Calculated properties

Pd (Fm-3m)
functional: r²SCAN
volume: 15.1 Å^3/atom
measured: volume = 14.75 Å³/atom (diffraction)

rhombohedral Ge7Sb2Se10 (R-3m, no. 166)
functional: r2SCAN+rVV10
density: 5.52 g/cm³
decomposition energy (negative if stable): 30 meV atom⁻¹
cohesive energy Ec: 3.44 eV per atom

orthorhombic Ba2PdCd (Amm2, no. 38)
functional: r²SCAN
volume: 36.1 Å^3/atom

orthorhombic SrAuZn (Pnma, no. 62)
functional: r2SCAN+rVV10
E_form: -0.58 eV per atom